Calculated properties

W(PO4)F (space group C2/c) was studied in r²SCAN+U, where its cell volume per atom equals 13.5 Å^3/atom.

Within r²SCAN, ZrAg3Te4 (space group P-43m, #215) is found to have a cell volume per atom of 33.4 Å^3/atom.

Within r²SCAN, Al3Y5C4 (space group P4/mbm, #127) is found to have a cell volume per atom of 17.4 Å^3/atom.

Within PET-OMAD-S (machine-learned potential), Cu5Ag (space group P4/mmm, #123) (uniaxial strain ∥ [110]: -0.75%) is found to have a cell volume per atom of 12.3 Å^3/atom.

Within r²SCAN, RhRuScY (space group P4mm, #99) is found to have a cell volume per atom of 18.0 Å^3/atom.

Pu2LiCs3Cl9 (space group P-3m1, #164) was studied in r²SCAN+rVV10, where its cell volume per atom equals 30.9 Å^3/atom.

Within HSE, Bi2CN2O2 (space group P-3m1, #164) (-2.4% equibiaxial strain in (10-10)) is found to have a cell volume per atom of 15.2 Å^3/atom.

Within r²SCAN+rVV10, Mg2Fe2Se5 (space group C2) is found to have a cell volume per atom of 25.1 Å^3/atom.

Within r²SCAN, Co7Ge (space group C2/m) is found to have a cell volume per atom of 11.2 Å^3/atom.

Within GGA-PBEsol, Cu3Au (space group I4/mmm, #139) is found to have a cell volume per atom of 12.8 Å^3/atom. Experiment gives Cu3Au (Pm-3m) a volume of 13.08 Å³/atom (diffraction).

Within OFR2, NaNCO (space group R3m, #160) is found to have a cell volume per atom of 13.6 Å^3/atom. In experiments on it, the volume is 13.93 Å³/atom (diffraction).

Ba2P (space group Fm-3m, #225) was studied in HSE, where its cell volume per atom equals 37.4 Å^3/atom.

Au2YGe2 (space group I4/mmm, #139) (at a pressure of 6 GPa) was studied in r²SCAN, where its cell volume per atom equals 18.8 Å^3/atom.

Within BEEF-vdW, BiAsSe (space group C2/m, #12) is found to have a cell volume per atom of 29.7 Å^3/atom.

Within GGA-PBEsol, In4GaP4As (space group I-4m2) is found to have a cell volume per atom of 24.8 Å^3/atom.

Ca3CdO (space group Pm-3m) was studied in GGA-PBEsol, where its cell volume per atom equals 22.5 Å^3/atom.

Sr3Ta2O8 (space group C2/c) was studied in HSE, where its cell volume per atom equals 15.3 Å^3/atom.

Mn5SrAs3 (space group Cmcm, #63) was studied in r²SCAN, where its cell volume per atom equals 18.2 Å^3/atom.

Si (space group Ia-3) (-1.6% biaxial strain in the (001) plane) was studied in GFN1-xTB (tight binding), where its cell volume per atom equals 19.7 Å^3/atom. Experiment gives unstrained Si (Ia-3) a volume of 18.26 Å³/atom (diffraction).

NSe (space group C2/c, #15) (at a pressure of 0.5 GPa) was studied in r²SCAN+D3(BJ), where its cell volume per atom equals 17.7 Å^3/atom.

Ga2FeSi (space group P6_3/mmc, #194) (-1.2% equibiaxial strain in (0001)) was studied in vdW-DF3-opt1, where its cell volume per atom equals 13.4 Å^3/atom.

Within r²SCAN+D3(BJ), C10H12P2O4 (space group P-1, #2) (at a pressure of 0.5 GPa) is found to have a cell volume per atom of 10.0 Å^3/atom.

Cu2La5Sb (space group I4/mcm, #140) was studied in r²SCAN, where its cell volume per atom equals 29.4 Å^3/atom.

PtRhSrGe2 (space group I-4m2, #119) was studied in r²SCAN, where its cell volume per atom equals 19.3 Å^3/atom.